Formula & Symmetry & Functional & Result & experiment \\
\hline
GaLaCs₂Br₆ & R3̄ & r²SCAN & density 3.89 g/cm³; energy relative to competing phases 68 meV/atom; energy of cohesion 3.47 eV per atom & - \\
Sn₃Fe₂K₂O₁₀ & R3 & r²SCAN+U & density 5.12 g/cm³; energy relative to competing phases 99 meV/atom & - \\
2H-ScCuO₂ & - & PBEsol & density 4.658 g/cm³; nearest-neighbor distance averaged over all atoms 1.888 angstrom; unit-cell parameter a 3.199 angstrom; unit-cell edge length c 11.30 angstrom; mean bond length between the Sc site and its 6 nearest neighbours 2.105 angstrom & a = 3.219, c = 11.404 Å (300 K, diffraction) \\
Zn2H4C(CO3)2 & Cm & r²SCAN & density 2.84 g/cm³; energy of cohesion 4.53 eV per atom & - \\
Ra2LuTaO6 & Fm-3m & r²SCAN & density 9.88 g/cm³; energy relative to competing phases -96 meV/atom; energy of cohesion 6.64 eV per atom & - \\
Co₂Lu₂Ca & R3̄m & r²SCAN & density 6.62 g/cm³; energy of cohesion 4.12 eV per atom; electronic density of states at the Fermi level N(EF) 0.503 per eV per atom & - \\
IrBaCsH₆ & F4̄3m & r²SCAN & density 5.29 g/cm³; energy relative to competing phases 6 meV/atom; energy of cohesion 3.23 eV per atom & - \\
CoNi₂F₆ & P4₂/mnm & r²SCAN & density 4.77 g/cm³; energy relative to competing phases 0 meV/atom; energy of cohesion 4.40 eV per atom & - \\